DFT results

r²SCAN run on Cu4Zn2Sn2CSe7 in Cm, far pair (remark: doubtful) finished: interaction energy of the pair (negative for attraction) = -0.097 eV
PBEsol run on CoNbO3 in No. 148 (remark: not the ground state) finished: reflectance at 589 nm = 44.82 %, refractive index at 589 nm = 2.566, extinction coefficient at 589 nm = 2.426, refractive index at 193 nm = 1.946, extinction coefficient at 193 nm = 1.454
r²SCAN run on CoPt5As in No. 123 finished: states at the Fermi level = 0.42 per eV per atom
PBEsol run on YCo2Si2 in No. 139, (100) face, film 5.7 angstroms in thickness finished: work function = 4.2 eV
HSE06 run on K2PtAs2 in No. 63, in the K2PtP2 lattice finished: lowest optical phonon at the zone centre (negative if imaginary) = 30.81 cm⁻¹
r²SCAN run on Sc4Pt2Al in No. 166 (remark: metallic, and in good metals electrons carry most of the heat) finished: bulk over shear modulus = 2.74, longitudinal sound speed = 4.74 km/s, transverse sound speed = 2.35 km/s, mean sound speed = 2.64 km/s, Debye temperature = 290 K, minimum lattice thermal conductivity = 0.72 W/(m K)
r2SCAN with spin–orbit coupling run on ZnInAlO4 in No. 63, conduction electrons finished: Seebeck coefficient at 300 K (doping 1e+18 per cm³) = -332 μV/K, Seebeck coefficient at 300 K (doping 1e+19 per cm³) = -151 μV/K, Seebeck coefficient at 300 K (doping 1e+20 per cm³) = -41 μV/K
PET-MAD-S 1.6 (machine-learned potential) run on AuSn2Bi3 in No. 9 finished: formation energy = 0.1 eV/atom
HSE06 with spin–orbit coupling run on K2AuP in No. 63 finished: undoped Seebeck coefficient with scattering by density of states (900 K) = -785 μV/K
SCAN+rVV10 run on YNbSi in P4/nmm, (001) surface, 15.4 Å film (remark: doubtful: it includes the strain energy of another functional's geometry) finished: surface energy = 1.0 J/m2
r²SCAN run on Zr2Co3Pt in No. 166 finished: interband ε2 (3 eV) = 16, interband ε2 (5 eV) = 9.5
HSE06 run on AgScMnCl6 in No. 149, in the KScMnCl6 lattice finished: lowest optical phonon at the zone centre (negative if imaginary) = -56.22 cm⁻¹
r2SCAN+D4 run on Th2CI3 in No. 60, (010) face finished: surface energy = 0.2 J/m2
r²SCAN run on CaGa2SiO6 in No. 15 finished: distance to the next valence band = 0.28 eV
HSE06 with spin-orbit coupling run on cotunnite-type tin(II) chloride, structure from r2SCAN with the rVV10 vdW correction finished: calculated band gap = 3.9 eV; vs expt.: band gap = 3.9 eV
r2SCAN+rVV10 run on amorphous silicon-tellurium (33 at.% Si and 67 at.% Te) (remark: a learned potential made the glass) finished: electronic dielectric constant = 8.47, static dielectric constant = 11.4
r2SCAN+rVV10 run on AlBN2 in No. 8, +1.5% (001) biaxial strain finished: longest distance from N to its first shell of neighbours = 1.525 Å, strain normal to the (001) plane = -0.429 %
PBEsol+DMFT at 600 K with a fixed double counting run on MgMn2C in No. 194, double counting: fixed, bands: pbesol, kelvin: 600 finished: magnetic ions' share of the states at the poorer edge of the gap by DMFT, taken as 0 if there is no gap or a wide band sets it = 0.00 %
PBEsol run on lanthanum aluminum germanide in No. 109, in the LaNiGe lattice (remark: without LO-TO splitting) finished: highest zone-center phonon frequency = 425 cm-1; vs expt.: unstrained LaAlGe (body-centred tetragonal, I41md): highest zone-centre phonon = 353 cm⁻¹ (single crystal, 300 K, polarised Raman)
r2SCAN+rVV10 run on Ra(OH)2·3H2O in Pnma finished: energy above hull = 0.0 meV/atom, cohesive energy = 3.87 eV/atom, density = 4.01 g/cm³, formation energy with spin-orbit coupling = -1.397 eV/atom
r²SCAN run on Dy3CuSiS7 in No. 173 finished: highest phonon frequency = 574 cm-1, highest longitudinal phonon frequency at gamma = 574 cm-1, mean phonon frequency = 221 cm-1, Debye temperature of the mean phonon frequency = 425 K, widest phonon gap = 95 cm-1, zero point energy = 41.2 meV/atom
r2SCAN+rVV10 run on amorphous arsenic-selenium (13 at.% As and 87 at.% Se) (remark: a learned potential made the glass) finished: density = 4.272 g/cm³, Young's modulus = 13.018 GPa, mean coordination = 2.133, mean bond length = 2.382 Å, formation energy = 0.055 eV/atom
BLYP run on wulfenite (lead(II) molybdate) finished: highest phonon at Γ with LO-TO splitting = 847 cm⁻¹
HSE06 run on Ga3Sb2 in No. 164 finished: calculated band gap = 0.0 eV
r2SCAN+rVV10 run on CoPt(100)/K(110) finished: work of separation = 1.38 J/m², shortest distance across = 3.25 Å, contact potential = 2.28 eV
r2SCAN with HSE06 band edges run on SrZr6O2F22 in P63mc, F vacancy, site 2a at 0 0 0.31, in the growth that favours it most (remark: The perfect crystal gains by a distortion that a defect or a carrier set off in another calculation, so it is probably unstable at 0 K, and these numbers are for the undistorted form; Its formation energy is below zero at every Fermi level, so either the crystal takes up this defect in bulk, or a competing phase that would limit it isn't listed) finished: formation energy with Fermi level at valence band top (charge +1) = -5.89 eV, formation energy with Fermi level at valence band top (charge 0) = -0.36 eV, formation energy with Fermi level at valence band top (charge -1) = 6.34 eV
r2SCAN+rVV10 run on KPrO2(10-14)/InAs(110) finished: work of separation = 0.565 J/m², shortest distance across = 2.10 Å, interface dipole = -1.70 eV
r²SCAN run on hexagonal dysprosium(III) hydroxide finished: formation energy = -2.1 eV/atom
r²SCAN run on Ti6Ni7 in No. 166, (10-11) face, film 4.0 angstroms in thickness finished: work function = 4.1 eV
r²SCAN run on Ag2Au4In3 in No. 12 finished: permittivity at 633 nm (ε1) = -20, permittivity at 633 nm (ε2) = 22
r2SCAN with HSE06 band edges run on hexagonal diamond silicon in No. 194, Li in an interstitial position, at the chemical potential limit most favorable to the defect finished: formation energy with Fermi level at valence band top (charge +1) = -0.05 eV, formation energy with Fermi level at valence band top (charge 0) = 0.90 eV
HSE06 run on Mg2MnSc2S6 in No. 12 finished: electronic permittivity = 5.88, refractive index = 2.43, birefringence = 0.152, reflectance below the gap = 0.173, electronic polarisability = 31.6 Å³ per formula unit